Formula	Symmetry	Case	Functional	Remark	Result	lab value
Al6Sc2Zr	P6/mmm	-	MS0	-	enthalpy of formation -0.50 eV/atom	-
Cu2GeS3 (copper germanium sulfide)	Imm2	-	DFT-r2SCAN	-	sulfur 3p band centre (filled states only, Fermi level at zero) -4.71 eV	-
Ti3W	P4/mmm	-	DFT-r2SCAN	-	bulk modulus B0 134 GPa	-
CdSe4TeZn4	R3m	at a pressure of 2 GPa	Stillinger-Weber (force field)	-	wavenumber of the lowest-lying optical phonon at the Brillouin zone centre (negative if imaginary) 38.00 1/cm	-
NiRh2Zr	P4/mmm	-	DFT-HSE06	-	volume 14.3 Å³ per atom	-
Ag2BaIn4Rh	R-3m	-	DFT-PBEsol	-	density of states within about 0.2 eV of the Fermi energy 0.410 states/eV per atom; shear modulus (VRH average) 23.98 GPa; isotropic Young's modulus in the Voigt–Reuss–Hill (VRH) scheme 63.52 GPa; stiffness matrix element C11 118.9 GPa; stiffness matrix element C12 55.61 GPa; stiffness matrix element C13 37.02 GPa	-
melt-quenched amorphous In0.1429Ga0.1429Zn0.1429O0.5714	-	substitutional chromium on the indium site (Cr_In), mean across sites	DFT-r2SCAN	the same calculation in HSE06 failed its lab check; a learned potential made the glass; only 2 of 6 sites gave a value	(1−/0) defect level above the top of the valence band 2.64 eV	-
B-type scandium oxide	-	-	r2SCAN+D3(BJ)	-	mean clamped-ion dielectric constant 4.629; direction-averaged n(0) 2.151	Sc2O3 (Ia-3): electronic permittivity = 3.96 (square of refractive index), refractive index = 1.9943 (single crystal, at 589.3 nm, small-prism refractometry)
CrCoRu	P21/m	-	r2SCAN+SOC	-	MAE/V 0.48 MJ/m³; E_MAE 0.056 meV per magnetic atom; spin magnetization μ₀M 0.07 T	-
melt-quenched amorphous Sb47Se29Te24	-	-	r2SCAN with HSE06's shift	a learned potential made the glass; this method failed a lab check: Tauc gap, between like materials	calculated Tauc band gap 0.775 eV	-
Pd3CuZn2	P4/mmm	-	DFT-r2SCAN	-	real part ε1 of the complex permittivity for 633 nm light -7.1; ε2 at 633 nm 15	-
NdN (neodymium nitride)	Fm-3m	conduction-band electrons	r2SCAN+SOC	The undoped crystal's own electrons and holes change the coefficient by 10 μV/K or more up to 10¹⁸ per cm³ at 300 K, up to 10¹⁹ at 600 K and up to 10²⁰ at 900 K, and the second set's often at heavier doping and lower temperature too. Those values hang on the gap, and on giving electrons and holes the same relaxation time. r2SCAN usually makes a gap too narrow. In the DFT code and without spin-orbit coupling, HSE06 gives these bands a gap of 0.58 eV	Seebeck coefficient S at T = 600 K and doping concentration 1e+18 cm⁻³ -62 μV K⁻¹; Seebeck coefficient S at T = 600 K and doping concentration 1e+19 cm⁻³ -102 μV K⁻¹; Seebeck coefficient S at T = 600 K and doping concentration 1e+20 cm⁻³ -111 μV K⁻¹	-
MoW6	R-3	-	DFT-r2SCAN	-	N(EF) with SOC 0.38 per eV per atom	-
PtRhZn6	Fmmm	-	DFT-r2SCAN	-	ρ × λ (worst axis) 14.1 ×10⁻¹⁶ Ω m²	-
Sc6GaAs2	P-62m	-	DFT-r2SCAN	-	Drude plasma frequency 1.76 eV; RMS Fermi velocity 2.22 ×10⁵ m/s; ρ0λ product 39.3 ×10⁻¹⁶ Ω m²; plasma frequency along the direction where it is lowest 1.43 eV; largest principal plasma frequency 2.27 eV; electrical resistivity times electron mean free path (ρ·λ) for transport along the best axis 26.7 ×10⁻¹⁶ Ω m²	-
TlEuMo2O8	P4/nnc	(100) surface, ending in 2 O over 2 O and TlEuMo2	DFT-r2SCAN	-	azimuthally averaged tensile surface stress 1.1 N/m	-
ScPt7	Fm-3m	-	SCAN	-	calculated band gap Eg 0.00 eV	-
Al2As8GaIn5	Amm2	-	PET-OMat-S (machine-learned potential)	-	enthalpy of formation -0.29 eV/atom	-
AlMnY (1 2 1) surface	Imma	-	DFT-r2SCAN	-	surface energy 1.35 J/m^2	-
Ca3Sc2NpN6	C2/m	-	DFT-r2SCAN	-	me* (2° from c*) 1.6 m_e; effective mass of electrons at an angle of 2° to the crystallographic a axis 3.1 m_e; electron effective mass along the b axis 4.8 m_e	-
C13H14ClNO2S2	P21	-	r2SCAN+rVV10	-	NN C–Cl separation 1.74 Å	-
AsLuO8TaY	I-4m2	-	HSE06+BSE	doubtful	binding energy of the first direct exciton 0.819 eV; lowest optically allowed excitonic transition energy 5.322 eV; n(589 nm) with excitonic effects 1.966	-
rhombohedral barium bismuthate	-	bismuth vacancy defect (Vac_Bi), 3b position, fractional coordinates 0, 0, 0.5, optimal growth conditions for forming the defect	r2SCAN with HSE06 band edges	further charges may be stable	ΔHf (EF = E_VBM + Eg/2) 1.63 eV	-
Sc4SnTe3	Pm-3m	-	GAM	-	calculated band gap Eg 0.00 eV	-